Calculated properties

Within HSE06 + SOC, holes in PtSnTe [Pca21] is found to have a highest power factor over relaxation time (with a coefficient of at least 100 microvolt per K, 300 K) of 22 ×10¹⁰ W/(m K² s).
Th3P4-type Ti3N4 was studied in hybrid DFT (HSE06), where its volume equals 9.0 Å³/atom.
A (101)-oriented surface of TiNiSi2 [P4/nmm] (slab thickness = 9.8 Å) was studied in DFT (r2SCAN), where its work function equals 4.89 eV.
bronze-phase TiO2 (under +0.75% shear between [001] and [010]) was studied in DFT (PBEsol) (remark: without LO-TO splitting), where its highest zone-center phonon frequency equals 836 cm-1. Experimentally, TiO2 (C2/m) has a highest zone-centre phonon of 857 cm⁻¹ (nanostructure, Raman spectroscopy).
Within DFT (r2SCAN), HgCo2S4 [Fd-3m] is found to have a calculated least direct gap of 0.95 eV and a calculated band gap with spin-orbit coupling of 0.65 eV.
NaBePO4 [I-4] was studied in DFT (r2SCAN), where its energy above hull equals 43 meV/atom, its cohesive energy equals 5.43 eV/atom and its density equals 2.64 g/cm³. When NaBePO4 (beryllonite, P21/c) is measured, the density is 2.85 g/cm³ (specific gravity).
Cd3ZnSTe3 [P3m1] was studied in HISS+SOC, where its calculated smallest direct gap equals 1.189 eV and its hole mass (harmonic mean over directions) equals 0.254 m_e.
ThSiO4 [I41/amd] was studied in DFT (PBEsol), where its formation energy equals -3.46 eV/atom. In the lab, it shows a formation enthalpy of -2118 kJ/mol (by oxide melt solution calorimetry).
A (201)-oriented surface of Zr4N5H [Cm] was studied in DFT (PBEsol), where its surface energy equals 1.26 J/m2.
Within DFT (r2SCAN), LaNi2Al9 [I41/amd] is found to have a mean Bader basin volume (La) of 22.4 Å³, a mean Bader basin volume (Ni) of 23.4 Å³ and a mean Bader basin volume (Al) of 13.8 Å³.
LaMg11Zn [C2/m] was studied in DFT (r2SCAN), where its electrons per atom (filled shells, La 5d) equals 3.2, its band centre from the Fermi level (filled shells, La 5d) equals -1.26 eV, its electrons per atom (filled shells, La 4f) equals 0.1, its band centre from the Fermi level (filled shells, La 4f) equals -0.91 eV, its electrons per atom (filled shells, Zn 3d) equals 10 and its band centre from the Fermi level (filled shells, Zn 3d) equals -7.42 eV.
Within a test of r²SCAN+U's magnetic order (no splitting calculated), CuBeO2 [Pna21] (remark: not an altermagnet) is found to have a mean altermagnetic splitting in HSE06 of 0.000 eV.
SrMgPtGa2 [Imm2] was studied in DFT (r2SCAN), where its interband ε2 (0.5 eV) equals 59, its interband ε2 (0.75 eV) equals 32, its interband ε2 (1 eV) equals 28, its interband ε2 (1.25 eV) equals 27, its interband ε2 (1.5 eV) equals 24 and its interband ε2 (2 eV) equals 19.
SnVS2Se2 [P-3m1] was studied in r²SCAN+rVV10, where its density of states within about 0.2 eV of the Fermi level equals 0.279 states/eV per atom, its spin polarisation near the Fermi level equals 84.93 %, its largest spin moment on one atom equals 1.374 μB and its orbital moment of the most magnetic element equals -0.032 μB.
Within hybrid DFT (HSE06), the C_O-Nb_Hf complex in m-HfO2 is found to have a net spin moment (charge +4) of 1 μB, a net spin moment (charge +3) of 0 μB, a net spin moment (charge +2) of 1 μB, a net spin moment (charge -1) of 0 μB, a net spin moment (charge -2) of 1 μB and a net spin moment (charge -3) of 2 μB.
Within DFT (r2SCAN), CrCo2Ru [P4/mmm] is found to have a field gradient Vzz (Cr) of 0.58 ×10²¹ V/m², a field gradient's asymmetry (Cr) of 0.00, a quadrupole coupling size (Cr) of 2.09 MHz, a highest NQR line (Cr) of 1.05 MHz, a field gradient Vzz (Co) of -1.53 ×10²¹ V/m² and a field gradient's asymmetry (Co) of 0.71.
Within hybrid DFT (HSE06), Y2In [P63/mmc] is found to have a lowest optical phonon at the zone centre (negative if imaginary) of 66.54 cm⁻¹.
Within DFT (r2SCAN), Ir2NiGa [Fm-3m] is found to have a permittivity at 633 nm (ε1) of 3.6 and a permittivity at 633 nm (ε2) of 31.
Pb2SnS2Se [P-3m1] was studied in HISS (remark: doubtful), where its hole mass (harmonic mean over directions) equals 0.108 m_e.
Within r²SCAN+rVV10, MgTlSb [Pnma] is found to have an elastic constant (C44) of 31.1 GPa, an elastic constant (C55) of 17.5 GPa and an elastic constant (C66) of 22.9 GPa.
Within r²SCAN+rVV10, La3CSb [P63/mmc] is found to have a calculated band gap of 0.00 eV.
Within DFT (r2SCAN), SrTm2S4 [Pnma] is found to have an electron density of states mass of 0.57 m_e, an effective density of conduction states at 300 K of 1.1e+19 per cm³, a distance to the next conduction band of 0.31 eV, a hole mass of 0.94 m_e, a hole density of states mass of 1.4 m_e and an effective density of valence states at 300 K of 4.1e+19 per cm³.
N-type conduction in LaAuSb [P63/mmc] was studied in r²SCAN + SOC (remark: The undoped crystal's own electrons and holes change the coefficient by 10 μV/K or more up to 10²⁰ per cm³ at 300 K, up to 10²⁰ at 600 K and up to 10²⁰ at 900 K, and the second set's often at heavier doping and lower temperature too. Those values, of which some even have their sign reversed, hang on the overlap, and on giving electrons and holes the same relaxation time. r2SCAN can close a real gap), where its Seebeck coefficient at 300 K (doping 1e+21 per cm³) equals -33 μV/K.
Ni9Sn2Te [P4/mmm] was studied in DFT (r2SCAN), where its absorption of a small sphere in water (400 to 700 nm) equals 21 μm²/μm³ and its absorption of a small sphere in water (700 to 1350 nm) equals 3.1 μm²/μm³.